According to r2SCAN meta-GGA, La4Pt2Ag5 (space group P2/m) has an optical absorption per unit volume of a small spherical particle in water between 400 and 700 nm of 25 μm²/μm³ and an optical absorption per unit volume of a small spherical particle in water between 700 and 1350 nm of 6.4 μm²/μm³.
According to r²SCAN+rVV10, a film of cubic GeTe(110) on InAs(110) has a work of separation of 0.76 J/m², a smallest cross-interface atomic separation of 2.71 Å and an interface dipole of 0.20 eV.
According to r²SCAN+rVV10, harmonic, B₄CN₄ (space group R-3c) has a lowest Γ-point optical phonon frequency (r2SCAN, negative if imaginary) of 42 cm⁻¹, a r2SCAN maximum zone-center phonon frequency without the nonanalytic correction of 1605 cm⁻¹, a lowest wavenumber of the cell-doubling phonons calculated with r2SCAN (negative if imaginary) of 29 cm⁻¹, a largest imaginary phonon frequency (r2SCAN, given as negative, 0 if none) of 0 cm⁻¹, a highest frequency in the r²SCAN phonon dispersion of 1636 cm⁻¹ and a r2SCAN phonon frequency averaged over all modes of 848 cm⁻¹.
According to r²SCAN+rVV10, CuAlGeTe₄ (space group I-4) (at 600 K) has a lattice thermal conductivity (κl) along [100] of 2.6 W m⁻¹ K⁻¹, a b-axis lattice thermal conductivity of 2.6 W m⁻¹ K⁻¹ and a κL along c of 2.4 W m⁻¹ K⁻¹.
According to r²SCAN+rVV10, C8H13NO7 (space group P-1) has an average Bader volume of C of 7.4 Å3, an average Bader volume of H of 4.1 Å3, an average Bader volume of O of 15.7 Å3 and an average Bader volume of N of 11.8 Å3.
According to r2SCAN meta-GGA, Sr₃Co₂O₅Cl₂ (space group Imm2) has a Neel temperature of 491 K, a MFA critical temperature Tc of 1030 K, a ΘCW of -920 K, a bandwidth of spin-wave excitations of 158 meV and a maximum spin-wave velocity of 64 km/s.
At the r2SCAN meta-GGA level, 2H-CuAlO₂ shows an atomic volume of 10 Å³/atom. Experimentally, it has a volume of 9.99 Å³/atom (diffraction).
According to DFT (PBEsol), the indium bismuth sulfide InBiS₄ (space group P2/c) has a softest optical mode frequency at q = 0 (negative if unstable) of -33.98 cm⁻¹.
According to r2SCAN meta-GGA, Y6Ir5Al7 (space group P63/mcm) has a reflectance trough wavelength of 410 nm and a dip reflectivity R_dip of 39 %.
At the r2SCAN meta-GGA level, the platinum thallium silicide Pt₅TlSi (space group P4/mmm) shows a number of electrons in occupied 3p states per Si atom of 2.8 and a barycentre of the filled part of the Si 3p band referenced to the Fermi energy of -4.98 eV.
At the rSCAN level, RbCu₃TeSe (space group P3m1) shows an electron band mass of 0.38 m_e.
According to r²SCAN with HSE06 band edges, V_O in calcium zinc oxide Ca₂ZnO₃ (space group Cmc2₁) (site 4a at 0 0.37 0.05, in the growth that favours it most) (remark: further charges may be stable) has a charge-state +2 formation energy (EF at the VB maximum) of -3.39 eV, a charge-state +1 formation energy (EF at the VB maximum) of -0.94 eV and a charge-state 0 formation energy (EF at the VB maximum) of 1.53 eV.
At the r2SCAN meta-GGA level, the lanthanum scandium oxide La₂Sc₂O (space group P-3m1) shows a magnetic moment of 0.0 μB/atom.
At the r²SCAN + SOC level, C₁₀H₈Br₂HgN₂S₂ (space group C2/c) shows a valence-band spin splitting Δv of 0.00 meV, a valence-band spin-splitting constant of 0.00 eV Å, a conduction-band spin splitting Δc of 0.00 meV and a spin-splitting strength α in the conduction band of 0.00 eV Å.
According to r2SCAN meta-GGA, the Sr-In-Ga compound SrIn₃Ga (space group I4mm) has an interband contribution to ε2 at 3 eV of 16 and an interband contribution to ε2 at 5 eV of 3.9.
At the r²SCAN with HSE06 band edges level, Mg_Ga in magnesium gallium oxide MgGa₄O₇ (space group C2/c) (site 8f at 0.12 0.44 0.71, in the growth that favours it most) shows a charge-state +1 formation energy (EF at the VB maximum) of 1.83 eV, a charge-state 0 formation energy (EF at the VB maximum) of 1.88 eV and a charge-state -1 formation energy (EF at the VB maximum) of 3.58 eV.
At the r²SCAN+rVV10 level, the chromium vanadium sulfide CrV₃S₈ (space group P-6m2) shows a Cr 3d PDOS at EF (states/eV/Cr atom) of 0.067, a V 3d PDOS at EF (states/eV/V atom) of 0.32 and a S 3p PDOS at EF (states/eV/S atom) of 0.030.
At the r²SCAN + SOC level, mobile electrons in CrB-type VB (remark: The undoped crystal's own electrons and holes change the coefficient by 10 μV/K or more up to 10²¹ per cm³ at 300 K, up to 10²¹ at 600 K and up to 10²¹ at 900 K, and the second set's often at heavier doping and lower temperature too. Those values hang on the overlap, and on giving electrons and holes the same relaxation time. r2SCAN can close a real gap. HSE06 gives these bands no gap) shows a 300 K Seebeck coefficient when doped to 1e+18 carriers per cubic centimeter of -19 μV K⁻¹, a 300 K Seebeck coefficient when doped to 1e+19 carriers per cubic centimeter of -19 μV K⁻¹, a 300 K Seebeck coefficient when doped to 1e+20 carriers per cubic centimeter of -18 μV K⁻¹ and a 300 K Seebeck coefficient when doped to 1e+21 carriers per cubic centimeter of -16 μV K⁻¹.
According to r²SCAN+U, Sr3CoRuO6 (space group C2/c) has a b-axis hole effective mass of 9.1 m_e and a mh* (2° from a*) of 10 m_e.
According to r²SCAN+rVV10, the copper scandium tin selenide CuScSn₂Se₅ (space group Cmc2₁) has a ρ × λ (worst axis) of 90.0 ×10⁻¹⁶ Ω m².
At the r²SCAN+rVV10 level, a film of TmAu(110) on Ta₂Te₃(20-1) shows a work of separation of 1.30 J/m², a smallest cross-interface atomic separation of 2.76 Å and a contact potential difference Φ(TmAu) − Φ(Ta₂Te₃) of -1.30 eV.
At the r2SCAN meta-GGA level, the zirconium molybdenum silicide ZrMoSi (space group Pnma) shows a ρ(300 K) of 40 micro-ohm cm.
At the BEEF-vdW level, the Hf-Ti-Ta compound HfTiTa₄ (space group F-43m) shows an enthalpy of formation of 0.2 eV per atom.
According to r2SCAN meta-GGA, the calcium zirconium oxide Ca₆ZrO₈ (space group Fm-3m) (at 600 K) has a lattice component of thermal conductivity (κl) of 3.8 W m⁻¹ K⁻¹, an isotopically pure κph of 3.8 W m⁻¹ K⁻¹, a lattice thermal conductivity at a grain size of 100 nm of 2.9 W m⁻¹ K⁻¹, a thermal diffusivity due to phonons of 1.4 mm²/s, a volumetric heat capacity at constant volume of 2.72 MJ/(m³ K) and a heat-capacity-weighted relative anharmonic linewidth (% of phonon frequency) of 4.7.